DFT-r2SCAN gives trigonal AgBiF6Pb (space group P-31c) an atomic volume of 18.5 Å3/atom.
DFT-r2SCAN gives monoclinic CaIr3 (space group Pc) an atomic volume of 17.5 Å3/atom.
vdW-DF2 predicts that rhombohedral AgNO3 (space group R-3c) has an atomic volume of 14.4 Å3/atom. Experimentally, AgNO3 (Pbca) has a volume of 12.97 Å³/atom (diffraction).
DFT-r2SCAN gives triclinic Cu2S12V7 (space group P-1) an atomic volume of 16.6 Å3/atom.
DFT-r2SCAN gives Rb2NaCoH6 (space group P-3m1) an atomic volume of 16.6 Å3/atom.
r2SCAN+U+rVV10 gives triclinic Br8CsFe2K (space group P-1) an atomic volume of 37.1 Å3/atom.
HISS gives tetragonal FrNa2O4Ta (space group I-42m) an atomic volume of 18.5 Å3/atom.
r2SCAN+rVV10 predicts that monoclinic Al4In4S5Se3 (space group Pm) has an atomic volume of 25.1 Å3/atom.
DFT-r2SCAN predicts that Cs2Rb2IrO4 (space group C2/m) has an atomic volume of 23.3 Å3/atom.
r2SCAN+D3(BJ) gives BaMgB2O5 (space group C2) (-0.5% biaxial strain in the (100) plane) an atomic volume of 12.8 Å3/atom.
DFT-r2SCAN predicts that L12 Co3Ta (space group Pm-3m) has an atomic volume of 11.8 Å3/atom. Measurements on it find a volume of 12.36 Å³/atom (diffraction).
vdW-DF-cx predicts that monoclinic GaSe (space group C2/m) has an atomic volume of 24.5 Å3/atom. In experiments on GaSe (P63/mmc), the volume is 24.13 Å³/atom (diffraction).
r2SCANh predicts that monoclinic AgAuK2S2 (space group C2/m) has an atomic volume of 26.9 Å3/atom.
DFT-r2SCAN gives orthorhombic Mo2O8U (space group Pban) an atomic volume of 13.9 Å3/atom. Experiment gives Mo2O8U (Pbca) a volume of 15.85 Å³/atom (diffraction).
DFT-r2SCAN predicts that monoclinic Ge2KLuO6 (space group C2/c) has an atomic volume of 14.0 Å3/atom.
DFT-r2SCAN gives tetragonal CaIn5Pb2 (space group P4/mmm) an atomic volume of 27.5 Å3/atom.
DFT-r2SCAN gives monoclinic LaNi3Zn9 (space group C2/m) an atomic volume of 14.6 Å3/atom.
DFT-r2SCAN predicts that tetragonal Ga4Pt3Y2Zn (space group P-4m2) has an atomic volume of 18.3 Å3/atom.
DFT-r2SCAN predicts that tetragonal NbO4Ti (space group I4_1md) has an atomic volume of 11.2 Å3/atom.
r2SCAN+rVV10 gives orthorhombic CuO4Sn3 (space group Amm2) an atomic volume of 16.9 Å3/atom.
DFT-r2SCAN predicts that trigonal As4B3Ga3Sb2 (space group P3m1) (biaxially strained by -2.4% in the (0001) plane) has an atomic volume of 19.2 Å3/atom.
r2SCAN+rVV10 gives Li4HgCdSn2S8 (space group P1) an atomic volume of 23.1 Å3/atom.
DFT-r2SCAN gives hexagonal SiSn2Ti6 (space group P-62m) an atomic volume of 17.9 Å3/atom.
GFN1-xTB (tight binding) predicts that trigonal Pt2S2Se4Ti (space group P3m1) (biaxially strained by -1% in the (0001) plane) (remark: doubtful: it relaxed to a cell whose proportions differ from the given one's by over 8%) has an atomic volume of 17.8 Å3/atom.
r2SCAN+rVV10 gives monoclinic AsTe3Y3 (space group P2_1/m) an atomic volume of 31.3 Å3/atom.
HSE06+D3(BJ) predicts that RuNO2F6 (space group Cmmm) (at 6 GPa) has an atomic volume of 11.2 Å3/atom.
r2SCAN+U gives triclinic Hf2MoO6 (space group P-1) an atomic volume of 11.2 Å3/atom.
r2SCAN+U gives monoclinic BaO3V (space group Cm) an atomic volume of 13.3 Å3/atom.
DFT-r2SCAN predicts that monoclinic As4HfNi4Ti2 (space group Pm) has an atomic volume of 14.9 Å3/atom.
HSEsol gives NaLiSn2Te3 (space group R3m) an atomic volume of 30.5 Å3/atom.
DFT-r2SCAN predicts that monoclinic CoGeSi (space group P2_1/m) has an atomic volume of 13.4 Å3/atom.
DFT (LDA) predicts that trigonal Ga3InP4 (space group P3m1) (biaxially strained by -1.2% in the (10-10) plane) has an atomic volume of 20.8 Å3/atom.